Calculated properties

Crystal & Symmetry & Case & expt. & Method & Remark & Result \\
\hline
In$_2$SnSe & I$\bar{4}$2d & holes & - & r²SCAN + SOC & The undoped crystal's own electrons and holes change the coefficient by 10 μV/K or more up to 10¹⁹ per cm³ at 300 K, up to 10²⁰ at 600 K and up to 10²⁰ at 900 K, and the second set's often at heavier doping and lower temperature too. Those values, of which some even have their sign reversed, hang on the gap, and on giving electrons and holes the same relaxation time. r2SCAN can close a real gap & highest power factor over relaxation time (300 K) 11 ×10¹⁰ W/(m K² s); highest power factor over relaxation time (600 K) 30 ×10¹⁰ W/(m K² s); highest power factor over relaxation time (900 K) 46 ×10¹⁰ W/(m K² s) \\
Pb7Fe7F34 & P-1 & - & - & r²SCAN+U & - & Curie Weiss temperature -123 K \\
ferruccite (NaBF$_4$) & Cmcm & - & volume = 12.11 Å³/atom (diffraction) & DFT-LDA & - & volume 11 Å³/atom \\
ZrGe & Cmcm & (001) in-plane biaxial strain of -3% & - & OFR2 & - & volume 18 Å³/atom \\
YNb$_3$S$_6$(10$\bar{1}$1) slab & P6$_3$/mcm & outermost layer a half layer of Nb, subsurface S, S, Nb, S and Y & - & r2SCAN meta-GGA & - & theoretical gap at face 0.00 eV \\
Ta3GeC & Cmcm & - & - & PET-OMAD-S (machine-learned potential) & - & shear modulus (Hill average) 96.44 GPa; Young's modulus (Hill average) 252.2 GPa; Poisson's ratio (Hill average) 0.308; longitudinal speed of sound in a polycrystal 4.891 km/s; transverse speed of sound in a polycrystal 2.578 km/s; elastic Debye temperature 353.0 K \\
Lu$_5$TlWO$_{12}$ & P1 & - & - & DFT (PBEsol) & - & bulk modulus 151 GPa \\
Ta$_3$Rh$_4$In & Pmma & - & - & r2SCAN meta-GGA & - & volume 16 Å³/atom \\
Mo$_3$SnS$_7$Te & P3m1 & [1$\bar{1}$00] axis strained uniaxially by +0.5% & - & rVV10 & - & lowest optical phonon at the zone centre (negative if imaginary) 13.17 cm⁻¹ \\
CuCoSnS$_4$ & Imma & 300 K & - & r2SCAN meta-GGA & - & cubic forces at classical thermal displacements percent of harmonic 16; four phonon percent of heat carrying phonons scattering 7; tunnelling percent of conductivity 3 \\
NaMnO$_4$ & P2$_1$/c & - & - & r²SCAN+rVV10 & - & net moment 0.0 μB/atom \\
MgCdTe$_2$ & Cm & Al substitutional on Mg ($\mathrm{Al_{Mg}}$), 2a site, fractional coordinates 0, 0, 0, growth limit where the defect forms most readily & - & r²SCAN+rVV10 with HSE06 band edges & - & formation energy with Fermi level at valence band top (charge +1) -1.17 eV; formation energy with Fermi level at valence band top (charge 0) 1.18 eV; formation energy with Fermi level at valence band top (charge -1) 3.65 eV \\
YSeO$_3$F & P2$_1$/m & - & - & r2SCAN meta-GGA & - & energy of formation -2.6 eV/atom \\
iron-niobium-boron metallic glass (57 at.% Fe, 18 at.% Nb and 25 at.% B) & - & - & - & r2SCAN meta-GGA & a learned potential made the glass & harmonic heat capacity (500 K) 0.453 J/(g K); harmonic heat capacity (600 K) 0.462 J/(g K) \\
Ti$_3$Nb$_3$Ge$_4$ & Amm2 & - & - & BEEF-vdW & - & density of states within about 0.2 eV of the Fermi level 0.424 states/eV per atom \\
Cu$_2$In & Cmcm & - & - & r2SCAN meta-GGA & doubtful & energy relative to the Fd-3m structure 46.27 meV/atom \\
Ag$_2$Sc$_2$ZrS$_6$ & P$\bar{3}$1m & - & - & HSE06 + SOC & - & undoped Seebeck coefficient (900 K) 158 μV/K \\
Ta$_4$Fe$_2$N & Fd$\bar{3}$m & - & - & r2SCAN meta-GGA & - & rms displacement along one axis at 298 K (Ta) 0.053 Å; rms displacement along one axis at 298 K (Fe) 0.062 Å; rms displacement along one axis at 298 K (N) 0.059 Å \\
HfGeS3 & Pnma & - & - & r²SCAN+rVV10 & - & shear modulus 18.2 GPa; Young's modulus 45.0 GPa; Poisson ratio 0.23; density 5.02 g/cm³; hydrostatic bulk modulus 24.4 GPa; universal anisotropy index 2.3 \\
Y$_3$VO$_6$ & Cmc2$_1$ & - & - & r²SCAN+U & the magnetic order is undecided & net moment 0.2 μB/atom \\
AgAu & P4/nmm & using the AgIn cell parameters & Au0.5Ag0.5 (alloy, Fm-3m): plasma energy = 9.02 eV (film, Drude term of a Drude plus two-critical-point model) & DFT (PBEsol) & - & density of states within about 0.2 eV of the Fermi level 0.316 states/eV per atom; Drude plasma energy (mean over directions) 7.773 eV; Drude plasma energy (in the basal plane) 8.019 eV; Drude plasma energy (along c) 7.257 eV; resistivity times mean free path, ρλ (mean over directions) 10.21 10⁻¹⁶ Ω m²; resistivity times mean free path, ρλ (in the basal plane) 9.578 10⁻¹⁶ Ω m² \\
Ba$_2$NiWO$_6$ & Fm$\bar{3}$m & - & - & r²SCAN+U & - & energy above hull 0.0 meV/atom; density 7.70 g/cm³ \\
I41/a SrWO4(101) on R-3m KLuS2(0001), fit 2 & - & - & - & r²SCAN+rVV10 with HSE06 band edges & - & valence offset (film less substrate) -2.97 eV; conduction offset (film less substrate) -0.301 eV \\
Nb6Co16Si7 & Fm-3m & - & - & r2SCAN meta-GGA & - & electrons per atom (filled shells, Nb 4d) 4.3; band centre from the Fermi level (filled shells, Nb 4d) -2.70 eV; electrons per atom (filled shells, Co 3d) 7.9; band centre from the Fermi level (filled shells, Co 3d) -2.41 eV; electrons per atom (filled shells, Si 3p) 3.1; band centre from the Fermi level (filled shells, Si 3p) -4.58 eV \\
Cs$_2$Li$_3$At$_5$ & C2/m & Mn substitutional on Li ($\mathrm{Mn_{Li}}$) (6-fold site), 1 of 9 replaced & - & DFT (PBEsol) & doubtful: the moment doesn't fit the electron count, so bands are partly filled on this k-mesh & net spin moment of the cell 4.25 μB; largest spin moment on one atom 4.068 μB \\
P21/c HfO2(10-1) on R-3m RbTbSe2(10-11) & - & - & - & r²SCAN+rVV10 & - & work of separation 0.89 J/m²; shortest distance across 2.25 Å; interface dipole 1.15 eV \\
B3 MgTe & - & - & a = 6.42 Å (zincblende); MgTe (wurtzite, P63mc): density = 3.85 g/cm³ & DFT (PBEsol) & - & lattice constant a 6.440 Å; density 3.777 g/cm³; mean distance to the nearest neighbour 2.789 Å; shortest distance from Te to its first shell of neighbours 2.789 Å; longest distance from Te to its first shell of neighbours 2.789 Å \\
SiTe & Cmc2$_1$ & - & - & r²SCAN and r²SCAN+rVV10 & signs depend on the cell's orientation & Pockels coefficient (r33) 28.6 pm/V; Pockels coefficient (r23) 8.98 pm/V; Pockels coefficient (r42) 4.56 pm/V; Pockels coefficient (r51) 1.25 pm/V; Pockels coefficient (r13) 0.38 pm/V \\
BaSrCa$_2$Sb$_2$O & I4mm & 300 K & - & r²SCAN+rVV10 & - & median free path (heat carriers) 35 nm; median speed (heat carriers) 2.4 km/s; median lifetime (heat carriers) 15 ps \\
CaLa$_4$Ir$_2$ & Ima2 & - & - & r2SCAN meta-GGA & - & electrons per atom (filled shells, La 5d) 2.2; band centre from the Fermi level (filled shells, La 5d) -1.95 eV; electrons per atom (filled shells, La 4f) 0.2; band centre from the Fermi level (filled shells, La 4f) -2.17 eV; electrons per atom (filled shells, Ir 5d) 8.0; band centre from the Fermi level (filled shells, Ir 5d) -2.79 eV \\
InSn2Bi & Pmmn & - & - & r²SCAN+rVV10 & - & interband ε2 (3 eV) 7.4; interband ε2 (5 eV) 3.8 \\
Mn$_2$RhSe$_4$ & C2/m & UUD spin structure & - & r2SCAN meta-GGA & - & density of states within about 0.4 eV of the Fermi level 0.417 states/eV per atom; spin polarisation near the Fermi level 21.34 %; largest spin moment on one atom 4.077 μB \\